Calculated properties

## InSnTe3 (space group P-31m)
optB88-vdW results
volume: 35.3 Å^3/atom

## orthorhombic KCaPO4 (space group Pnma)
hybrid DFT (HSE06) results
calculated Eg: 7.22 eV

## tetragonal silver gallium selenide AgGa5Se8 (space group P-42m), at 600 kelvin
r2SCAN+rVV10 results
frequency at 50% cumulative lattice thermal conductivity for 100 nm grains: 51 1/cm
frequency at 90% cumulative lattice thermal conductivity for 100 nm grains: 94 1/cm

## orthorhombic Nb7B6C3(021) slab (space group Cmmm), top layer Nb, then Nb and C
DFT (r2SCAN) results
WF: 3.85 eV

## tetragonal palladium indium silicide Pd5InSi (space group P4/mmm)
DFT (r2SCAN) results
compression modulus: 168 GPa

## O3-NaTiO2 (space group R-3m)
DFT (r2SCAN) results
a-axis lattice constant: 2.976 angstrom
cell length c: 16.36 angstrom
density ρ: 4.086 g/cm³
average nearest-neighbor distance: 2.133 angstrom
mean Ti–neighbor distance (6 nearest neighbors): 2.067 angstrom
observed: a = 3.045, c = 16.262 Å (295 K, powder diffraction)

## antiperovskite Lu3AlC (space group Pm-3m)
DFT (r2SCAN) results
volume: 21.0 Å^3/atom

## monoclinic hafnium zinc germanide Hf2ZnGe (space group P2_1/m)
DFT (r2SCAN) results
DOS at the Fermi level (SOC included): 0.48 per eV per atom

## tetragonal La2MgCBi (space group P4/mmm)
r2SCAN+rVV10 results
reflectivity for light of wavelength 450 nm: 40 %
reflectivity for light of wavelength 550 nm: 40 %
reflectivity for light of wavelength 633 nm: 38 %
reflectivity for light of wavelength 650 nm: 37 %

## monoclinic lanthanum bromide La2Br5 (space group P2_1/m)
r2SCAN+rVV10 results
total magnetic moment per atom: 0.00 Bohr magnetons per atom

## cubic cadmium mercury selenide CdHg3Se4 (space group Pm-3m)
vdW-DF-cx results
volume: 23.6 Å^3/atom

## orthorhombic sodium gold oxide NaAuO2 (space group Cmcm), holes
r2SCAN + spin-orbit coupling results
maximum power factor divided by relaxation time at 300 K: 14 ×10¹⁰ W/(m K² s)
maximum power factor divided by relaxation time at 600 K: 35 ×10¹⁰ W/(m K² s)
maximum power factor divided by relaxation time at 900 K: 51 ×10¹⁰ W/(m K² s)

## trigonal Zn2Al2Se3Te2 (space group P-3m1)
vdW-DF3-opt2 results
remark: without LO-TO splitting
highest Γ-point phonon frequency: 446 1/cm

## trigonal Mg6Pd2Pt intermetallic (space group P-3m1)
DFT (r2SCAN) results
color coordinate L*: 85
a*: 1
yellowness (b*): 5
metric chroma C*ab: 5

## Ti7GaN2 (space group Fm-3m)
hybrid DFT (HSE06) results
remark: doubtful: it includes the strain energy of another functional's geometry
enthalpy of formation: -0.92 eV/atom

## vanadium pentoxide (001)/calcium scandate (100)
r2SCAN+rVV10 with HSE06 band edges results
valence-band edge of V2O5 above that of CaSc2O4: -1.82 eV
conduction-band edge of V2O5 above that of CaSc2O4: -4.18 eV

## Ruddlesden–Popper SrLa2Fe2O7 (space group I4/mmm)
r2SCAN+U results
calculated Eg: 2.74 eV

## CaNiO3 (space group P63mc)
r2SCAN+U results
m* of holes parallel to the (001) plane: 1.3 m_e
hole effective mass along c: 3.1 m_e

## tetragonal strontium lead telluride Sr3PbTe4(110) slab (space group P4/mmm), film thickness 16.4 Å
vdW-DF2 results
remark: doubtful: it includes the strain energy of another functional's geometry
surface energy: 0.33 J/m2

## monoclinic sodium samarium dysprosium sulfide Na3SmDy2S6 (space group C2/m)
hybrid DFT (HSE06) results
remark: 4f levels left out
calculated minimum direct energy gap: 3.52 eV

## orthorhombic AlAsO4 (space group Cmmm), at 600 kelvin
DFT (r2SCAN) results
lattice thermal conductivity κL in the a direction: 22 W/m·K
lattice thermal conductivity along [010]: 11 W/m·K
κph ∥ c: 28 W/m·K

## hafnium oxide–largely disordered CdPt interface, interfacial oxygen 4.5 nm⁻²
DFT (r2SCAN) results
remark: a learned potential made the glass; this method failed its lab check
Φm,eff: 5.506 eV

## wurtzite BeO (space group P63mc), holes
HSE06 + spin-orbit coupling results
maximum power factor divided by relaxation time at 300 K: 16 ×10¹⁰ W/(m K² s)
maximum power factor divided by relaxation time at 600 K: 44 ×10¹⁰ W/(m K² s)
maximum power factor divided by relaxation time at 900 K: 70 ×10¹⁰ W/(m K² s)

## tetragonal MgNiAu2 intermetallic (space group P4/mmm)
DFT (r2SCAN) results
compression modulus: 137 GPa